Simulation summary

formula; space group; system; theory; remark; result; experimental value
monoclinic Ca4GeIn; C2/c; -; r2SCAN; -; worst-axis resistivity scaling figure of merit ρ0 × λ 337 ×10⁻¹⁶ Ω m²; -
triclinic Cr4Cu3O24P6; P-1; -; r2SCAN+U; -; "stiffness coefficient c44 83.0 GPa; stiffness coefficient c55 53.3 GPa; stiffness coefficient c66 53.6 GPa; stiffness coefficient c14 -14.2 GPa; stiffness coefficient c15 -14.9 GPa; stiffness coefficient c16 1.4 GPa"; -
monoclinic Cl2I2Rb6Se; C2/m; -; r2SCAN+rVV10; -; heat of formation -1.73 eV per atom; -
orthorhombic BaSi; Cmcm; v_Si⁰, Si-rich; r2SCAN; -; E_f 1.64 eV; -
tetragonal Fe2O3Se2Sm2; I4/mmm; -; r2SCAN; -; "shortest Fe–O bond length 1.99 Å; shortest Sm–O bond length 2.30 Å; shortest Fe–Se bond length 2.71 Å"; -
monoclinic NaO12Sb3Sr4; P2_1/c; -; r2SCAN; without LO-TO splitting; highest Γ-point phonon frequency 767 cm⁻¹; -
monoclinic Mg8NiZn2; C2/m; -; r2SCAN; -; "unscreened free-electron (Drude) plasma energy 6.09 eV; unscreened plasma energy (minimum over polarisation directions) 5.64 eV; position of the lowest plasmon resonance 11.60 eV; negative of the ratio of the real to the imaginary part of the permittivity at 633 nm 1.0; absorptance averaged over the solar spectrum in the opaque limit 22 %; luminous transmittance of a 10 nm thick film 17 %"; -
monoclinic AgSe; C2/m; -; PET-OMat-S (machine-learned potential); -; cell volume per atom 22.9 Å³/atom; -
ScSCl; Pmmn; sheet, 1 layer; G0W0+BSE; -; "exciton binding energy (lowest direct state) 0.930 eV; E_opt (first bright exciton) 3.734 eV"; -
orthorhombic CrN4Sr3; Pbca; -; r2SCAN; -; "stiffness coefficient c11 143 GPa; stiffness coefficient c12 36.1 GPa; stiffness coefficient c13 50.0 GPa; stiffness coefficient c22 102 GPa; stiffness coefficient c23 47.6 GPa; stiffness coefficient c33 152 GPa"; -
orthorhombic Ba5Sb4(100) surface; Cmce; outermost layer Sb, subsurface 2 Ba, from the bulk band edges; HSE06; -; conduction band minimum below the vacuum level 3.66 eV; -
Zr0.375Hf0.625O2; P21/c; random alloy; HSE06; -; energy gap Eg from the VBM to the CB valley at k ≈ (0.45, 0, 0.14) 5.43 eV; -
monoclinic Ni3PdY4; Pm; -; r2SCAN; -; heat of formation -0.50 eV per atom; -
monoclinic CoF5Zn; P2_1/c; -; HSE06; -; calculated bandgap energy 4.15 eV; -
ScNiBi2; P4/nmm; -; PBEsol; -; density of states within about 0.2 eV of the Fermi energy 0.632 states/eV per atom; -
triclinic Cl7InSe; P1; at 2 GPa; TM; -; calculated bandgap energy 3.13 eV; -
rhombohedral Ge3Se4TeY8; R-3m; -; r2SCAN+rVV10; -; "plasma frequency ωp 3.55 eV; rms electron group velocity at EF 7.36 ×10⁵ m/s; ρ0λ product 28.9 ×10⁻¹⁶ Ω m²; minimum plasma frequency 3.54 eV; ωp,max 3.57 eV; electrical resistivity times electron mean free path (ρ·λ) for transport along the best axis 28.8 ×10⁻¹⁶ Ω m²"; -
monoclinic OSe2VY; C2/m; at 10 GPa; r2SCAN; -; "distance from vanadium to the furthest atom in its first coordination sphere 2.491 Å; relative volume variation -8.642 %"; -
trigonal AgIn3Y2; P3m1; -; r2SCAN; -; "stiffness coefficient c11 131 GPa; stiffness coefficient c12 58.2 GPa; stiffness coefficient c13 35.0 GPa; stiffness coefficient c33 100 GPa; stiffness coefficient c44 50.6 GPa; stiffness coefficient c14 2.8 GPa"; -
Pt2Si; I4/mmm; dilute Sc solute; r2SCAN; it replaces Si; "dissolution enthalpy under solute-saturated conditions 1.64 eV; volume change 9.5 Å³ per solute atom"; -
Bi3SeS3; P21/m; -; r2SCAN+SOC; The undoped crystal's own electrons and holes change the coefficient by 10 μV/K or more up to 10²¹ per cm³ at 300 K, up to 10²¹ at 600 K and up to 10²¹ at 900 K, and the second set's often at heavier doping and lower temperature too. Those values, of which some even have their sign reversed, hang on the overlap, and on giving electrons and holes the same relaxation time. r2SCAN can close a real gap. HSE06 gives these bands no gap; "intrinsic Seebeck coefficient along the direction of highest electrical conductivity at 300 K 0 uV/K; intrinsic Seebeck coefficient along the direction of highest electrical conductivity at 600 K -3 uV/K; intrinsic Seebeck coefficient along the direction of highest electrical conductivity at 900 K -7 uV/K; thermopower S at 300 K (undoped, direction of second-highest electrical conductivity) -4 uV/K; thermopower S at 600 K (undoped, direction of second-highest electrical conductivity) -8 uV/K; thermopower S at 900 K (undoped, direction of second-highest electrical conductivity) -13 uV/K"; -
rhombohedral S2V; R3m; -; r2SCAN+D3(BJ)-ATM; -; cell volume per atom 17.6 Å³/atom; -
layered perovskite La2Li2O10Ti3(101) surface; -; outermost layer Li, subsurface O, from the bulk band edges; r2SCAN; -; conduction band minimum below the vacuum level 3.75 eV; -
half-Heusler RuSbTa; -; at 300 K; r2SCAN; -; "frequency at which the normalised accumulated lattice thermal conductivity for 100 nm crystallites reaches 50% 97 cm⁻¹; frequency at which the normalised accumulated lattice thermal conductivity for 100 nm crystallites reaches 90% 167 cm⁻¹"; -
monoclinic Cl6CrNp; C2/m; -; r2SCAN+U+rVV10; -; "in-plane mh* 0.46 m0; hole density-of-states effective mass 1.8 m0; effective density of states at the valence band edge at 300 K 6.2e+19 cm⁻³; energy separation to the next valence band of the same spin 0.21 eV; absolute energy difference between the majority- and minority-spin VBMs 2.21 eV"; -
L12 Al3Ti; -; +1% biaxial strain in the (001) plane; PBEsol; -; cell volume per atom 15.6 Å³/atom; -
Ag3PS4; Pmn21; +1.5% biaxial strain in the (001) plane; LDA; doubtful: the k-points may have missed a band edge, or a crossing of bands; calculated bandgap energy 1.13 eV; unstrained Ag3PS4 (Pmn21): band gap 2.43 eV (powder, diffuse reflectance)
triclinic Hf15O31Sr; P1; -; r2SCAN; -; energy spacing of the two uppermost valence bands 0.02 eV; -
Nb9O21(PO4); I-4; interstitial O, in the growth that favours it most; r2SCAN with HSE06 band edges; By its imaginary polar vibration the perfect crystal would distort at 0 K, and these numbers are for the undistorted form; midgap formation energy 1.98 eV; -
tetragonal LiSr8; I4/mmm; -; r2SCAN; -; "ρ 2.49 g/cm^3; crystal binding energy relative to isolated atoms 1.73 eV per atom"; -
monoclinic PtSnTe4; P2/m; -; r2SCAN+rVV10; -; "modulus of elasticity in shear 19.9 GPa; modulus of elasticity 51.0 GPa; negative ratio of transverse to axial strain 0.28; ρ 8.06 g/cm^3; modulus of hydrostatic compression 29.2 GPa; Ranganathan–Ostoja-Starzewski anisotropy index 4.2"; -
cubic MgPdYb4; F-43m; -; r2SCAN; -; calculated bandgap energy 0.00 eV; -